{"formula": "pyrophanite (manganese titanate)", "experimental value": "ordered moment 4.55 μB (for Mn, at 4.2 K, by neutron diffraction)", "xc": "PBE+D3", "remark": "D3 may have made this false", "Mn spin magnetic moment m_s [μB]": 3.90}
{"formula": "h-holmium manganite", "experimental value": "ordered moment 3.5 μB (hexagonal YMnO3 type, for Mn, neutron diffraction)", "xc": "AM05", "remark": "4f moments left out", "Mn spin magnetic moment m_s [μB]": 3.01}